Simulation summary

Within r²SCAN, the (10-10) facet of CaAg2In [P63/mmc, hexagonal] (8.2-Å-thick slab) is found to have an E_vac − E_F of 3.38 eV.
Experimentally, Tl2Te3 (Cc) has a density of 7.988 g/cm³ (monoclinic, X-ray density, X-ray diffraction). Experimentally, Tl2Te3 (C2/c) has a formation enthalpy of -90.2 kJ/mol (at 298 K, by electromotive force measurements). Within r2SCAN+rVV10, Tl2Te3 [Cc, monoclinic] is found to have an E_above_hull of 43 meV atom⁻¹, a cohesive energy (E_coh) of 2.62 eV/atom, a calculated density of 7.53 g/cm³ and an E_form (SOC) of -0.132 eV/atom.
BaHfS3 [R-3, rhombohedral] was studied in r²SCAN, where its atomic volume equals 26.9 Å^3/atom.
Within r2SCAN+rVV10, the P-4m2 InGaSb2 (001) [zincblende (100)]/Pnma MgB4 (101) interface is found to have a minimum distance across the interface d_min of 2.14 Å.
Within HSE, KCu3O2(AsO4)2 [C2/m, monoclinic] is found to have a largest sphere-integrated Cu moment magnitude of 0.74 Bohr magnetons and a largest sphere-integrated O moment magnitude of 0.41 Bohr magnetons.
FePd4 [I4/m, tetragonal] was studied in r²SCAN, where its color coordinate L* equals 87, its color coordinate a* equals 0.00, its CIE b* equals 3 and its chroma in the CIE L*a*b* colour space equals 3.
InOF [Pmmn, orthorhombic] was studied in HSE, where its computed E_g^dir equals 3.34 eV and its computed fundamental gap including spin–orbit effects equals 3.13 eV.
Within r²SCAN, CaAgO2 [Pmma, orthorhombic] is found to have an electric field gradient V_zz at Ag of -6.80 ×10²¹ V/m², a η of the EFG at Ag of 0.15, an electric field gradient V_zz at Ca of -1.59 ×10²¹ V/m², a η of the EFG at Ca of 0.22, a Ca quadrupolar coupling constant C_Q (absolute value) of 1.57 MHz and a highest Ca NQR frequency of 0.335 MHz.
Li2ScNpO6 [R3, rhombohedral] was studied in r²SCAN, where its d_NN(Li–O) equals 1.99 Å, its d_NN(Np–O) equals 2.01 Å and its d_NN(Sc–O) equals 2.08 Å.
When ZrO2 (P21/c) is measured, the volume is 11.74 Å³/atom (diffraction). ZrO2 [P21/m] (no spin) was studied in r2SCAN+rVV10, where its atomic volume equals 11.4 Å^3/atom.
BaErCuS3 [Cmcm, orthorhombic] was studied in r²SCAN, where its rms displacement of Ba along the a axis at 298 K equals 0.084 Å, its u_rms(Ba) along b at 298 K equals 0.096 Å, its rms thermal displacement of Ba atoms parallel to c at 298 K equals 0.130 Å, its rms displacement of Er along the a axis at 298 K equals 0.078 Å, its u_rms(Er) along b at 298 K equals 0.090 Å and its rms thermal displacement of Er atoms parallel to c at 298 K equals 0.077 Å.
Within r2SCAN+D3(BJ), LiC2S2 [C2/m] is found to have a lowest ω_opt(Γ) (< 0 if imaginary) of 55.72 1/cm, a direction-averaged optical dielectric constant of 5.126 and an isotropically averaged refractive index n(λ → ∞) of 2.264.
Rb2RhBr2Cl4 [I4/mmm] was studied in r2SCAN+rVV10, where its ε_2 at 3 eV excluding the intraband (Drude) term equals 5.2 and its ε_2 at 5 eV excluding the intraband (Drude) term equals 3.4.
Ga8As7N [F-43m] was studied in r²SCAN, where its elastic shear modulus equals 47 GPa and its modulus of elasticity in tension equals 117 GPa.
TlCeF5 [Immm, orthorhombic] was studied in r²SCAN, where its energy separation to the next conduction band equals 0.15 eV, its hole effective mass m_h* equals 2.4 mₑ, its DOS effective mass m*_DOS (holes) equals 5.6 mₑ, its effective DOS N_v (T = 300 K) equals 3.3e+20 cm^-3 and its ΔE(VB1–VB2) equals 1.62 eV.
Hf3Rh [P4/mmm, tetragonal] was studied in r²SCAN, where its ε_2 at 3 eV excluding the intraband (Drude) term equals 11 and its ε_2 at 5 eV excluding the intraband (Drude) term equals 10.
ScCuAl [Imma, orthorhombic] was studied in r²SCAN, where its single-crystal elastic constant C11 equals 205 GPa, its single-crystal elastic constant C12 equals 47.7 GPa, its single-crystal elastic constant C13 equals 71.5 GPa, its single-crystal elastic constant C22 equals 198 GPa, its single-crystal elastic constant C23 equals 67.4 GPa and its single-crystal elastic constant C33 equals 177 GPa.
Within r²SCAN, CuInSn4 [C2/c] is found to have a distance between nearest copper atoms of 2.71 Å, a d_NN(Cu–Sn) of 2.77 Å and a distance between nearest indium atoms of 3.00 Å.
Au4Bi2S [Cmmm] was studied in r2SCAN+rVV10, where its computed band gap E_g equals 0.00 eV.
The (100) facet of LaPd2Sb2 [P4/nmm, tetragonal] (4.6-Å-thick slab) was studied in GGA-PBEsol, where its E_vac − E_F equals 4.29 eV.
Within r2SCAN+rVV10 with HSE06 band edges, a v_Se center in ordered BaSe0.5S0.5 [R-3m, rhombohedral] (defect formation energy minimized over growth conditions) (remark: further charges may be stable) is found to have a midgap formation energy of -1.26 eV.
Bi15GaV16O64 [I-4m2, tetragonal] was studied in HSE, where its computed band gap E_g equals 3.70 eV.
C26H22N4O6 [P-1] was studied in r2SCAN+rVV10 shifted to the HSE06 gap, where its 589 nm refractive index along an indicatrix axis inclined at 22° to a equals 1.66, its index of refraction at 28° to the b-axis for a wavelength of 589 nm equals 1.91 and its n(589 nm) at 11° from c equals 2.09.
Within r²SCAN, the (111) surface of BeSnP2 [I-42d] (remark: may be polar) is found to have a surface energy per unit area of 1.12 J/m².
The (10-1) surface of Co2TiO6 [P21/c] was studied in r²SCAN, where its surface energy per unit area equals 1.18 J/m².
Within GGA-PBEsol, a Ni_Fe center in Cr6MnFe [P4/mmm, tetragonal] (1 out of 4) (remark: doubtful) is found to have a substitution energy of 0.37 eV.
Within r²SCAN, VMnPd6 [P4/mmm] is found to have an electric field gradient V_zz at V of -0.03 ×10²¹ V/m², an electric field gradient V_zz at Mn of 0.49 ×10²¹ V/m², a η of the EFG at Mn of 0.00, a Mn quadrupolar coupling constant C_Q (absolute value) of 3.93 MHz and a highest Mn NQR frequency of 1.18 MHz.
Within r²SCAN, Zr4MnNiAs2 [Pm, monoclinic] is found to have a ρλ figure of merit along the worst transport axis of 84.4 ×10⁻¹⁶ Ω m².
Within r2SCAN + spin-orbit coupling, ordered W0.5Mo0.5O3 [Amm2, orthorhombic] is found to have an undoped conductivity σ along lattice vector a divided by scattering time τ at 900 K of 0.00059 ×10¹⁸ per Ω m s, an undoped electrical conductivity over relaxation time along the b axis at 900 K of 0.00022 ×10¹⁸ per Ω m s and an undoped electrical conductivity over relaxation time along the c axis at 900 K of 0.00023 ×10¹⁸ per Ω m s.
Within r²SCAN, VNiRuGe [I-4m2, tetragonal] is found to have a real permittivity ε′ at 633 nm of 12 and an imaginary part of the dielectric constant at a wavelength of 633 nm of 30.
CaSn4Te5 [Immm, orthorhombic] was studied in HSE06 + spin-orbit coupling, where its Seebeck coefficient S (undoped, DOS scattering, 300 K) equals 379 μV K⁻¹, its Seebeck coefficient S (undoped, DOS scattering, 600 K) equals 261 μV K⁻¹ and its Seebeck coefficient S (undoped, DOS scattering, 900 K) equals 182 μV K⁻¹.
Tl2Cu2USe4 [C2/m, monoclinic] was studied in r2SCAN+rVV10, where its electron effective mass m_n* (density of states) equals 3.0 mₑ, its N_c at 300 K equals 1.3e+20 cm^-3, its spacing of the two lowest conduction bands in the spin channel of the CBM equals 0.13 eV, its exchange splitting between the conduction band minima of the two spin channels equals 0.54 eV, its hole effective mass m_h* equals 1.2 mₑ and its DOS effective mass m*_DOS (holes) equals 1.9 mₑ.